DFT results

Crystal & Symmetry & System & Theory & Remark & Result & lab value \\
\hline
SrBi2O3(TeO3) & R3 & - & r2SCAN & - & non-SOC r2SCAN band gap 3.02 eV & - \\
K5Cl4F & I4/mmm & - & r2SCAN+rVV10 & - & theoretical VBM–CBM gap 5.45 eV & - \\
Rb2PaI5Br & I4mm & - & r2SCAN+rVV10 & - & electron effective mass in the ab plane 21 m0; electron effective mass along the c axis 11 m0 & - \\
Hf3Ti3Ge2Si & P-62m & - & PET-OMat-S (machine-learned potential) & - & stiffness matrix element C44 95.74 GPa; Poisson's ratio (Voigt–Reuss–Hill average) 0.265; longitudinal sound velocity v_l (polycrystalline) 5.161 km s⁻¹; v_t (polycrystal) 2.920 km s⁻¹; Debye characteristic temperature from elastic data 371.2 K & - \\
Fm-3m RbI(100) on Cmcm MgTi2O5(110) & - & - & r2SCAN+rVV10 with HSE06 band edges & - & valence-band edge of the film above that of the substrate 1.38 eV; conduction-band edge of the film above that of the substrate 1.54 eV & - \\
Ca4NiGa3 & Pmm2 & - & r2SCAN & - & density of states at the Fermi energy 0.57 per eV per atom & - \\
MnPt6Ga & P4/mmm & - & r2SCAN & - & 400–700 nm absorption cross section per volume of a sphere in water in the small-particle limit 11 μm²/μm³; 700–1350 nm absorption cross section per volume of a sphere in water in the small-particle limit 4.6 μm²/μm³ & - \\
tetragonal potassium copper fluoride & I4/mcm & - & r2SCAN+U & - & maximum local spin magnetic moment μ_spin within a sphere 0.79 μB; stabilization energy of the best altermagnetic state over the best competing magnetic state -7.3 meV per magnetic atom & ordered moment 0.48 μB (polytype a, for Cu) \\
15R-ZnS & R3m & electrons & r2SCAN + SOC & - & thermopower at 600 K for a doping level of 1e+20 cm⁻³ -60 μV/K & - \\
Fe3NiN & Pm-3m & (110) slab & r2SCAN & - & work function φ 3.72 eV & - \\
Ba2Zn4AlGe3 & P-4m2 & - & r2SCAN & - & real permittivity ε′ at 633 nm 7.3; imaginary dielectric function ε_2(633 nm) 20 & - \\
Ho2AlSi2 & Immm & - & r2SCAN & - & 44 component of the elastic stiffness tensor in Voigt notation 69.1 GPa; 55 component of the elastic stiffness tensor in Voigt notation 90.5 GPa; 66 component of the elastic stiffness tensor in Voigt notation 65.8 GPa & - \\
BaPt2Cu2 & I4/mmm & - & HSE06 & - & wavenumber of the lowest-lying optical phonon at the Brillouin zone centre (negative if imaginary) 50.75 cm^-1 & - \\
Ag4Au2Bi3 & C2/m & - & r2SCAN & - & 400–700 nm absorption cross section per volume of a sphere in water in the small-particle limit 14 μm²/μm³; 700–1350 nm absorption cross section per volume of a sphere in water in the small-particle limit 3.6 μm²/μm³ & - \\
TiCu2 & Cmcm & Cu 2p core electrons, reference: copper, in space group 225 & r2SCAN & - & binding energy with respect to E_F 933.48 eV; BE shift 0.78 eV; initial-state component of the XPS chemical shift 0.97 eV; final-state contribution to the CLS -0.19 eV & - \\
LiYSn2 & I4/mmm & - & optB88-vdW & doubtful: it includes the strain energy of another functional's geometry & formation enthalpy -0.48 eV atom⁻¹ & - \\
Zr5Rh & Cmcm & (023) slab & r2SCAN & perhaps lowered by a distortion & E_surf 1.74 J/m2 & - \\
C12H16N6Zn & Fddd & - & r2SCAN+rVV10 & - & Zn-site V_zz 10.1 ×10²¹ V/m²; zinc electric field gradient (EFG) asymmetry parameter 0.40; abs(C_Q) for Zn 29.7 MHz; highest nuclear quadrupole resonance frequency of zinc 8.64 MHz & - \\
Na4Au2BiSb & Amm2 & - & r2SCAN+rVV10 & - & formation energy relative to the convex hull 2 meV atom⁻¹; E_coh per atom 2.65 eV atom⁻¹; mass density 6.62 g/cm^3; formation energy per atom including spin-orbit coupling -0.447 eV atom⁻¹ & - \\
LaMgGa3 & Cmcm & - & r2SCAN & - & Im ε_inter at ħω = 3 eV 15; Im ε_inter at ħω = 5 eV 7.4 & - \\
MnZr(AsO4)2 & I-4m2 & temp. 600 K & r2SCAN+U & - & κ_ph 3.6 W m-1 K-1; lattice thermal conductivity κ_pure of isotopically pure material 3.6 W m-1 K-1; κ_lat (grain size 100 nm) 3.0 W m-1 K-1; thermal diffusivity of the lattice 1.1 mm²/s; isochoric heat capacity per unit volume 3.18 MJ/(m³ K); anharmonic linewidth/frequency (heat-capacity-weighted, %) 3.7 & - \\
CdO (cadmium oxide) & P6_3mc & under 8 GPa pressure & HSE06 & - & cell volume per atom 15.5 Å³/atom & CdO (Fm-3m) at ambient pressure: volume 12.95 Å³/atom (diffraction) \\
Pt3ZnGa2 & P4/mmm & - & PBEsol & - & wavenumber of the lowest-lying optical phonon at the Brillouin zone centre (negative if imaginary) 44.53 cm^-1 & - \\
YbAl2 (ytterbium dialuminide) & Fd-3m & - & r2SCAN+rVV10 & - & unit cell dimension a 7.801 Å & a = 7.877 Å (Cu2Mg type) \\
Ag4Br3I & I-42m & Br_I^{0}, 32-atom cell, μ_i = μ_i(pure element) & r2SCAN+D3(BJ) & doubtful: it includes the strain energy of another functional's geometry & ΔE_f -0.08 eV & - \\
zircon-type ScPO4 & I41/amd & - & PBE0 & without LO-TO splitting & highest-frequency Γ mode without LO–TO splitting 1098 cm^-1 & - \\
ZnSnF6 & P-31c & - & r2SCAN & - & cell volume per atom 12.9 Å³/atom & ZnSnF6 (R-3): volume 13.55 Å³/atom (diffraction) \\
monoclinic gallium oxide & - & - & HSE06 & - & theoretical VBM–CBM gap 4.17 eV & band gap 4.7 eV (β, approximate) \\
TaRu2Al3 & P4mm & - & PBEsol & - & (ρλ)_ab 18.19 10⁻¹⁶ Ω m²; c-axis resistivity scaling figure of merit (ρ_0λ) 39.53 10⁻¹⁶ Ω m²; Poisson's ratio (Voigt–Reuss–Hill average) 0.262; longitudinal sound velocity v_l (polycrystalline) 6.147 km s⁻¹; v_t (polycrystal) 3.493 km s⁻¹; Debye characteristic temperature from elastic data 476.4 K & - \\
Sc6Sb5As & C2/m & - & r2SCAN & - & Sc 3d partial density of states at the Fermi level per eV per Sc atom 0.19; Sb 5s partial density of states at the Fermi level per eV per Sb atom 0.001; Sb 5p partial density of states at the Fermi level per eV per Sb atom 0.088; As 4s partial density of states at the Fermi level per eV per As atom 0.001; As 4p partial density of states at the Fermi level per eV per As atom 0.051 & - \\
La2PtCuSn4 & Amm2 & - & r2SCAN & - & cell volume per atom 24.9 Å³/atom & - \\
ScAgGa & P-6m2 & - & LDA & - & density of electronic states g(E) within roughly 0.2 eV on either side of the Fermi level 0.702 states/eV per atom; avg. Fermi velocity v_F 4.466 10⁵ m/s & - \\